Computed values

formula; symmetry; case; experiment; functional; result
ordered Cs2Cd0.5Zn0.5Ge; C2/m, monoclinic; +3% (001) biaxial strain, out-of-plane dimension fixed; -; r²SCANh; calculated direct band gap 1.002 eV
ordered Mg0.2Zn0.8O; I4/mmm, tetragonal; biaxially strained by +1.5% in the (100) plane; Mg0.2Zn0.8O (alloy, Fm-3m): smallest direct gap 4.73 eV (film, abstract says band gap); GW (G0W0@r²SCAN); calculated direct band gap 3.890 eV
wurtzite AlP; -; at 3 GPa; AlP (F-43m) at ambient pressure: smallest direct gap 3.62 eV (experimental value from Madelung's handbook); HSE06; calculated direct band gap 3.357 eV
ordered In0.25Al0.75P0.5Sb0.25As0.25; Cm, monoclinic; biaxially strained by -1% in the (100) plane; -; HSE06; "calculated direct band gap 1.685 eV; mh* (harmonic average over directions) 0.256 m0; total energy per atom referenced to zero strain 2.481 meV atom⁻¹; mean in-plane normal stress in the tension-positive convention -1.645 GPa"
AgAlP2S5Se; P1, triclinic; -; -; B1WC; calculated direct band gap 3.124 eV
ordered Ba0.8Sr0.2Te; R-3m, rhombohedral; uniaxial strain ε = +2.4% along [0001]; -; optB88-vdW; calculated direct band gap 2.013 eV
ordered Y2Hf0.5Zr1.5O7; R-3m, rhombohedral; keeping the Y4HfTi3O14 lattice; -; PBE0; calculated direct band gap 5.060 eV
scheelite-type CaMoO4; -; -; band gap 4.76 eV (single crystal, optical absorption edge); LDA; calculated direct band gap 3.465 eV
AlGaSe4Sr(100) surface; P4/nbm, tetragonal; film thickness 15.3 Å; -; TASK; calculated direct band gap 3.130 eV
Pb2SnSrTe4; P4/mmm, tetragonal; sheared by +1.5% between the [110] and [001] axes; -; HSE06; "calculated direct band gap 1.218 eV; mh* (harmonic average over directions) 0.177 m0"
ordered AuSeBr0.75Cl0.25; P1, triclinic; -; -; DD-PBE0; calculated direct band gap 1.287 eV
CaPb4Te5; I4/mmm, tetragonal; -; -; PBEsol; calculated direct band gap 0.944 eV
ordered Hf0.25Zr0.75O2; P422, tetragonal; -; -; DD-PBE0+SOC; "calculated direct band gap 5.806 eV; median photon energy hν for optical transitions 10.31 eV"
Ga2MgSSe3; P1, triclinic; uniaxial strain ε = +1% along [001]; -; r²SCANh; calculated direct band gap 3.139 eV
Al2CNOY; R-3m, rhombohedral; keeping the ScAl2CNO lattice; -; HSE06; calculated direct band gap 1.779 eV
ordered Sr3Si0.75Ge0.25O; Pm, monoclinic; +3% [001] uniaxial strain, lateral dimensions fixed; -; HSE06; calculated direct band gap 0.993 eV